Computed values

| crystal | space group | observed | functional | result |
|---|---|---|---|---|
| MgCuVO4 | Cmcm | - | r2SCAN meta-GGA | formation enthalpy -2.28 eV per atom |
| Na5O6Re | C2/m | volume 10.83 Å³/atom (diffraction) | r2SCANh | V/N 11.8 Å³/atom |
| Mg2N3Ta | C2/c | - | r2SCAN meta-GGA | K/G 2.00; longitudinal wave velocity 6.56 km/s; v_t 3.59 km/s; v_m 4.01 km/s; Debye temperature 517 K; κ_L,min 1.4 W m⁻¹ K⁻¹ |
| Y6Cu8P8O3 | C222 | - | r2SCAN meta-GGA | V/N 15.4 Å³/atom |
| F6IrNa2 | P42/mnm | - | r2SCAN meta-GGA | local magnetic moment on Ir 0.51 μB |
| Ca3Mg4O24Si8Sr | P2 | - | r2SCAN meta-GGA | splitting of the top two valence bands 0.02 eV |
| Ca3Ge4Rh4 | I-43m | - | r2SCAN meta-GGA | V/N 19.7 Å³/atom |
| C12H12N4O3 | P-1 | - | r2SCAN+rVV10 | bulk modulus K 17 GPa |
| ReTeSe | F-43m | - | derived from AMSET without the carriers' screening of phonons (r2SCAN's bands fitted to HSE06's, with spin-orbit coupling), and from the phonons' Boltzmann equation (r2SCAN+rVV10) | ZT_max (n-type, T = 600 K, κ_ph scaled from 300 K) 0.373 |
| Li4TiIrO6 | C2 | - | r2SCAN shifted to the HSE06 gap | static refractive index n(0) 2.32; optical permittivity ε_opt 5.40; refractive index at a wavelength of 589 nm 2.07; static electronic birefringence 0.325; Δn at 589 nm 0.282; photon energy at which the direct absorption coefficient reaches 1 μm⁻¹ 1.62 eV |
| Cs2O6PdPo | P-3m1 | - | r2SCAN meta-GGA | O-site V_zz -14.4 ×10²¹ V/m²; EFG asymmetry (O) 0.33; O quadrupolar coupling constant C_Q (absolute value) 8.89 MHz; O NQR frequency ν_NQR (highest line) 2.61 MHz |
| Cl6RbSnTm | P312 | - | r2SCAN+rVV10 | first-neighbor distance r(Tm–Cl) 2.60 Å; first-neighbor distance r(Sn–Cl) 2.83 Å; first-neighbor distance r(Rb–Cl) 3.24 Å |
| C7H10N2O | Pca21 | - | r2SCAN+rVV10 | energy above the hull (EAH) 163 meV atom⁻¹; cohesive energy of the solid 4.67 eV per atom; mass per unit volume 1.40 g cm⁻³ |
| PaTe6Tl3V2 | C2/m | - | r2SCAN+rVV10 | first-neighbor distance r(V–Te) 2.86 Å; first-neighbor distance r(Pa–Te) 3.00 Å; first-neighbor distance r(Tl–Te) 3.36 Å |
| C2H4Ba2F2O6S2 | P21/c | volume 12.99 Å³/atom (150 K, diffraction) | r2SCAN+rVV10 | V/N 12.8 Å³/atom |
| In4Pd3Pt | R3 | - | r2SCAN meta-GGA | DOS at E_F with SOC 0.30 per eV per atom |